First-principles data

Task: estimate the rev-vdW-DF2 result for Mo₄SSe₇ (space group Pm, No. 6) (-1.2% uniaxial strain along [100]).
Answer: hole effective mass (harmonic mean over directions) 0.990 m_0, E_strain 1.553 meV per atom and tension-positive uniaxial stress -2.010 GPa

Q: What does r2SCAN give for Ti₃Rb₂O₇ (space group C2/m, No. 12)?
A: The decomposition energy ΔEd (compound minus competing phases) is 60 meV per atom.

Task: estimate the r2SCAN result for Cs2ZnF4 (space group Cmcm).
Answer: formation energy per atom -2.77 eV atom⁻¹

Q: What does PET-OMat-S (machine-learned potential) give for a neutral Sb-on-Ag antisite defect in CuAgMg₂Sb₂ (space group R3m, No. 160) (24-atom cell, from the pure elements)?
A: The defect formation enthalpy ΔHf is 1.90 eV.

Task: estimate the PET-OMAD-S+D3(BJ) (machine-learned potential) result for HgTe (space group F-43m) (at 8 GPa).
Answer: mean atomic volume 29.5 Å^3/atom
Experiment gives HgTe (F-43m) at ambient pressure a volume of 34.01 Å³/atom (diffraction).

Task: estimate the r2SCAN result for RuOsAu3Al3 (space group P4mm).
Answer: room-temperature resistivity 10.4 μΩ·cm

Task: estimate the HSE06 result for ZnHgSe₂ (space group P3m1, No. 156) (on the lattice of HgZnS2).
Answer: calculated band gap 1.19 eV

Task: estimate the r2SCAN result for CaTe (space group P6₃/mmc, No. 194).
Answer: volumetric mass density 4.24 g/cm³, decomposition energy ΔEd (compound minus competing phases) 40 meV per atom and E_coh 4.06 eV atom⁻¹
As measured, CaTe (B1, Fm-3m) has a density of 4.33 g/cm³. As measured, CaTe (Fm-3m) has a cohesive energy of 662 kJ/mol (heats of formation).

Task: estimate the PBEsol result for BN (space group F4̄3m, No. 216) (+2% biaxial strain in the (111) plane, other dimensions held).
Answer: mean nearest-neighbour distance 1.563 Å, minimum first-shell coordination distance d_min of B 1.563 Å and maximum first-shell B–neighbour separation r_max 1.589 Å

Task: estimate the optB88-vdW result for a two-dimensional structure of SnTiSe₄ (space group Pmn2₁, No. 31) (2 layers).
Answer: cleavage energy 0.38 J m-2

Task: estimate the PBE result for hcp Os (at 4.5 GPa).
Answer: DOS within ~0.2 eV of EF 0.592 states/eV per atom, mean Fermi velocity ⟨vF⟩ 7.785 10⁵ m/s, Drude plasma energy ħω_p averaged over directions 8.446 eV, intraband plasma frequency ωp (E ∥ ab) 7.962 eV, free-carrier plasma energy in the c direction 9.338 eV and product of resistivity and electron mean free path, averaged over directions 5.546 10⁻¹⁶ Ω m²

Task: estimate the r2SCAN+rVV10 result for Ca3PN (space group Pm-3m).
Answer: volumetric mass density 2.67 g/cm³, decomposition energy ΔEd (compound minus competing phases) 27 meV per atom and E_coh 4.25 eV atom⁻¹